Compound & Space group & System & experiment & Functional & Mean atomic volume [Å³/atom] \\
\hline
monoclinic Al$_{2}$SSe$_{2}$ & Cc & under uniaxial strain of +0.5% in the [001] direction & - & MACE-MPA-0 (machine-learned potential) & 24.8 \\
orthorhombic BaCu$_{2}$HfS$_{4}$ & I222 & under uniaxial strain of +2.4% in the [100] direction & - & PET-OMat-S (machine-learned potential) & 24.7 \\
Ba4SiGeS4Se4 & Pm & +0.75% uniaxial strain along [010] & - & PBEsol & 28.0 \\
triclinic C$_{12}$H$_{12}$HgI$_{2}$N$_{2}$ & P-1 & - & - & r²SCAN+rVV10 & 12.3 \\
CaAgCu2Cl6 & P-1 & - & - & r²SCAN+U & 23.9 \\
orthorhombic PRu$_{2}$V & Cmcm & - & - & r2SCAN & 13.1 \\
Y2MgGa2 & P4/mbm & - & - & r2SCAN & 23.3 \\
VAu4 & I4/mmm & - & - & HSE06 & 16.6 \\
orthorhombic Ba$_{2}$F$_{6}$Pb & Immm & +1.6% isotropic strain within the (010) plane & - & r²SCAN+SOC & 19.2 \\
monoclinic CrN$_{2}$W & Cm & - & - & MACE-MPA-0 (machine-learned potential) & 9.2 \\
tetragonal PtTi & P4/nmm & spin-paired calculation & PtTi (Pm-3m): volume = 16.26 Å³/atom (diffraction) & r2SCAN & 16.1 \\
tetragonal AlSnZn & P4/nmm & - & - & r2SCAN & 19.4 \\